Cs2Co3RhF12 (space group C2/m); r2SCAN+U; 3d-projected local density of states at the Fermi level per eV per cobalt atom: 2.00; 4d-projected local density of states at the Fermi level per eV per rhodium atom: 0.66; 2p-projected local density of states at the Fermi level per eV per fluorine atom: 0.12
BiCuTe2 (space group R3m), temperature: 300, bands: hse06, doping: 20; Boltzmann transport at a constant relaxation time (r2SCAN's bands fitted to HSE06's, with spin-orbit coupling); n-type Seebeck coefficient S (CRTA, n = 10²⁰ cm⁻³, T = 300 K): -40 μV K⁻¹; electron conductivity effective mass m*_c (n = 10²⁰ cm⁻³, T = 300 K): 0.24 mₑ; Fermi surface complexity factor at 300 K for an electron concentration of 10²⁰ cm⁻³: 1.3; Seebeck coefficient at 300 K and a hole concentration of 10²⁰ cm⁻³ in the constant relaxation time approximation: 112 μV K⁻¹; transport effective mass of holes for p = 10²⁰ cm⁻³ at 300 K: 0.39 mₑ; Fermi surface complexity factor at 300 K for a hole concentration of 10²⁰ cm⁻³: 3.5
Ga3AlN4 (space group P-43m), +1.6% uniaxial strain along [001], other dimensions held; DFT-HSE06; calculated smallest valence-to-conduction band gap at the same k-point: 3.486 eV [experiment: Ga3AlN4 (alloy, P63mc): band gap 3.95 eV (film, 106 nm, 300 K, spectroscopic ellipsometry)]
La3Ni2Si3 (space group #63); DFT-r2SCAN; unscreened Drude plasma energy: 2.00 eV; unscreened plasma energy (minimum over polarisation directions): 1.61 eV; lowest volume plasmon energy E_p: 13.84 eV; total solar absorptance of an opaque surface: 50 %; VLT (10 nm film): 30 %; width of the hyperbolic region: 0.00 eV
MgTiPt2Bi2 (space group I-42d); DFT-r2SCAN; bismuth 6p occupation number per atom: 3.8; occupied Bi 6p band center relative to the Fermi level: -3.65 eV
Rh(001) on top of HfO2(101) (tetragonal zirconia structure); r2SCAN+rVV10; interface spacing: 1.63 angstrom
Mg2CoPt9 (space group #123); DFT-r2SCAN; unsigned on-site spin magnetic moment (Co, w/ SOC): 2.32 μB
F-43m YPtSb(100) on P4/nmm BaHfN2(001); r2SCAN+rVV10; work per unit area to separate the interface into two free surfaces: 0.886 J m-2; shortest nearest-neighbour distance across the interface: 2.02 angstrom; interfacial dipole energy: 1.86 eV
SrZnSn (space group P63/mmc); DFT-r2SCAN; unsigned quadrupole coupling constant (QCC) of Zn: 29.4 MHz; highest nuclear quadrupole resonance frequency of zinc: 8.81 MHz; electric field gradient V_zz at Sn: -4.53 ×10²¹ V/m²; η of the EFG at Sn: 0.00
La2PdAl3 (space group #166); DFT-r2SCAN; electric field gradient V_zz at La: 8.09 ×10²¹ V/m²; η of the EFG at La: 0.00; unsigned quadrupole coupling constant (QCC) of La: 40.3 MHz; highest nuclear quadrupole resonance frequency of lanthanum: 8.64 MHz; electric field gradient V_zz at Pd: -0.40 ×10²¹ V/m²; η of the EFG at Pd: 0.00
SrAlSi (space group #109); DFT-r2SCAN; electric field gradient V_zz at Sr: -0.67 ×10²¹ V/m²; η of the EFG at Sr: 0.11; unsigned quadrupole coupling constant (QCC) of Sr: 4.95 MHz; highest nuclear quadrupole resonance frequency of strontium: 0.824 MHz; electric field gradient V_zz at Al: -0.70 ×10²¹ V/m²; η of the EFG at Al: 0.92
Ca5GeSe6 (space group #12), (111) slab, terminated by Ca2Se2 over CaGeSe2; r2SCAN+rVV10; filled surface-state level above E_v: 0.15 eV; mean of the two principal surface stresses (tension positive): 0.2 N/m
Ni2SbO3 (space group P-1); r2SCAN+U; band gap pressure coefficient: 21.4 meV/GPa; calculated volume deformation potential of the band gap a_V: -1.72 eV; calculated direct band gap deformation potential ∂E_g,dir/∂ln V: -1.11 eV; volume dependence of the magnetic moment, ∂ln m/∂ln V: 0.10; modulus of hydrostatic compression: 80.2 GPa
ScMg5Rh6 (space group #65); DFT-r2SCAN; unscreened Drude plasma energy: 6.03 eV; unscreened plasma energy (minimum over polarisation directions): 5.79 eV; lowest volume plasmon energy E_p: 15.13 eV; negative of the ratio of the real to the imaginary part of the permittivity at 633 nm: 0.26; total solar absorptance of an opaque surface: 34 %; VLT (10 nm film): 32 %
LaPd2In3 (space group P6/mmm); DFT-r2SCAN (remark: metallic, and in good metals electrons carry most of the heat); Pugh ratio (K/G): 2.22; P-wave velocity V_P: 4.15 km s⁻¹; v_t: 2.20 km s⁻¹; mean acoustic wave velocity: 2.46 km s⁻¹; Θ_D: 261 K; minimal lattice thermal conductivity (k_min): 0.60 W/(m K)
Ba2TaNbO6 (space group Fm-3m); DFT-r2SCAN (remark: the magnetic order is undecided); magnetic moment per atom: 0.00 Bohr magnetons per atom
Cu2ScInO4 (space group #164), absolute temperature 300 K; DFT-r2SCAN; a-axis phonon thermal conductivity κ_ph: 20 W/(m K); κ_L,b: 20 W/(m K); phonon thermal conductivity parallel to c: 28 W/(m K)
C22H16Cd2N6O8 (space group #2); r2SCAN+rVV10; nitrogen 2p occupation number per atom: 3.3; N 2p-band center vs. VBM (occupied states): -4.81 eV; hydrogen 1s occupation number per atom: 0.7; H 1s-band center vs. VBM (occupied states): -6.25 eV
Ca2Pd (space group #62); DFT-r2SCAN; real part of the relative permittivity at 633 nm: -8.4; optical dielectric constant (imaginary part, 633 nm): 7.8
C5H5NO3S (space group P21/c); r2SCAN+rVV10; carbon 2p occupation number per atom: 2.8; C 2p-band center vs. VBM (occupied states): -4.97 eV; hydrogen 1s occupation number per atom: 0.6; H 1s-band center vs. VBM (occupied states): -6.23 eV; oxygen 2p occupation number per atom: 4.9; O 2p-band center vs. VBM (occupied states): -2.44 eV
BiGeTe3 (space group #148); DFT-HSE06; calculated minimum vertical gap between the valence and conduction bands: 1.01 eV; calculated E_gap with SO coupling: 0.35 eV
PrBS3 (space group #33); DFT-r2SCAN; frequency of the strongest IR mode: 813 cm⁻¹; integrated molar absorption coefficient of the strongest IR band: 550 km/mol; sum of infrared (IR) band intensities: 2659 km/mol; maximum polar LO phonon wavenumber: 891 cm⁻¹
Rb2Ag2US4 (space group #12); r2SCAN+rVV10 shifted to the HSE06 gap; long-wavelength refractive index: 2.24; high-frequency dielectric constant: 5.03; refractive index at 589 nm: 2.37; birefringence Δn at long wavelengths: 0.170; birefringence Δn at 589 nm: 0.249; photon energy at which the direct absorption coefficient reaches 1 μm⁻¹: 2.61 eV
Ge–SiGe (Ge fraction 0.8125) heterointerface, coherently strained to (110)-oriented Si0.3125Ge0.6875; HSE06 + spin-orbit coupling; conduction band offset (Si0.1875Ge0.8125 relative to Ge): 0.0632 eV; valence band offset (Ge relative to Si0.1875Ge0.8125): 0.194 eV; calculated band gap of Ge: 0.624 eV; calculated band gap of Si0.1875Ge0.8125: 0.881 eV